1. KHF₂ [R-3m]: r2SCAN electron effective mass in the ab plane 0.67 m_e, electron effective mass along c 0.65 m_e
2. Zn2SnGeP4 [I-4]: HSE06 maximum directional lattice thermal conductivity κ_lat at T = 300 K (BTE with HSE06 force constants) 33.00 W m⁻¹ K⁻¹
3. SnPb₃S₂Se₂ [Pmm2], uniaxial strain ε = +0.5% along [100]: SOGGA mean atomic volume 26.1 Å^3/atom
4. wurtzite BeO [P63mc]: r2SCAN elastic stiffness c33 502 GPa, elastic stiffness c44 149 GPa, elastic stiffness c66 168 GPa; vs lab value: C33 494 GPa (bromellite), C44 153 GPa (bromellite), C66 163 GPa (single crystal)
5. AlIn₆Sb₇ [R3m]: HSE06 computed minimum vertical band gap 0.516 eV
6. PtPbCa₂O₆ [P2₁/c]: r2SCAN mean atomic volume 12.6 Å^3/atom
7. CrCeSr₂O₆ [P2₁/c]: r²SCAN+U electron occupation of the 5d subshell per cerium atom 1.6, cerium 5d band centre (filled states only, valence band top at zero) -3.18 eV, electron occupation of the 4f subshell per cerium atom 0.9, cerium 4f band centre (filled states only, valence band top at zero) -1.79 eV, electron occupation of the 3d subshell per chromium atom 3.9, chromium 3d band centre (filled states only, valence band top at zero) -3.00 eV
8. Zr₃Ca₂O₈ [C2/m]: r²SCAN+SOC energy separation of the spin-split valence bands 0.00 meV, VB spin-splitting coefficient α 0.00 eV Å, conduction-band spin splitting 0.00 meV, conduction-band spin-splitting constant α 0.00 eV Å
9. Sn₂Sc₆O [Fm-3m]: PBEsol νH 0.322, polycrystalline longitudinal sound velocity 5.190 km/s, S-wave velocity of the polycrystalline material 2.659 km/s, θD^el 330.6 K
10. CrMoSe2S2 [P-6m2]: r²SCAN+rVV10 E_form -0.76 eV/atom
11. La₆SbSe₂S₃ [C2/m]: r²SCAN+rVV10 antimony 5p band centre (filled states only, Fermi level at zero) -2.37 eV, electron occupation of the 4p subshell per selenium atom 4.5, selenium 4p band centre (filled states only, Fermi level at zero) -4.18 eV, electron occupation of the 3p subshell per sulfur atom 4.5, sulfur 3p band centre (filled states only, Fermi level at zero) -4.69 eV
12. half-Heusler BiPtLu [F-43m]: r2SCAN νH 0.309, polycrystalline longitudinal sound velocity 3.526 km/s, S-wave velocity of the polycrystalline material 1.854 km/s, θD^el 213.2 K; vs lab value: Debye temperature 190 K (cubic half-Heusler, calorimetric, specific heat)
13. InCa₂SbO₆ [C2/m]: r²SCAN shifted to the HSE06 gap zero-frequency electronic refractive index 1.91, high-frequency dielectric constant 3.64, real refractive index (589 nm) 1.94, long-wavelength refractive-index anisotropy 0.027, birefringence at 589 nm 0.027, Vd 35
14. amorphous ZrBaON (22.7 at.% Zr, 20.2 at.% Ba, 40 at.% O and 17.1 at.% N): r²SCAN+rVV10 (remark: a learned potential made the glass) average Ba Born effective charge Z* 2.77 e, average N Born effective charge Z* -3.03 e, average O Born effective charge Z* -2.56 e, average Zr Born effective charge Z* 4.32 e
15. Al₄HfC₄ [P-3m1]: r2SCAN E_form -0.41 eV/atom
16. Pd₂ScLa [P4/mmm]: r2SCAN unscreened intraband plasma energy 5.28 eV, lowest unscreened intraband plasma energy over electric-field directions 4.68 eV, position of the lowest plasmon resonance 10.74 eV, −ε1/ε2 at 633 nm 0.27, fraction of incident sunlight absorbed by an opaque specimen 42 %, T_vis of a 10 nm film 32 %